DFT results

UMoC2 (space group Pnma) / r2SCAN / cell volume per atom 12.7 Å³ per atom; vs experiment: volume 12.54 Å³/atom (diffraction)
VH4O2ICl (space group Cm) / PBEsol (remark: not the ground state) / cell volume per atom 14.4 Å³ per atom
NpYCa₂N₄ (space group P2/m) / r2SCAN / cell volume per atom 14.8 Å³ per atom
NiV₆Ge (space group Pm3̄) / r2SCAN / cell volume per atom 12.9 Å³ per atom
AlW₂Nb (space group P4/mmm) / r²SCAN+SOC / cell volume per atom 16.1 Å³ per atom
WCo2Rh (space group I4/mmm), at 5 GPa / PBEsol / cell volume per atom 12.1 Å³ per atom
Bi₅InBa₂ (space group I4mm) / HSE06 / cell volume per atom 34.1 Å³ per atom
TiZrSi (space group Fmmm) / r2SCAN / cell volume per atom 17.4 Å³ per atom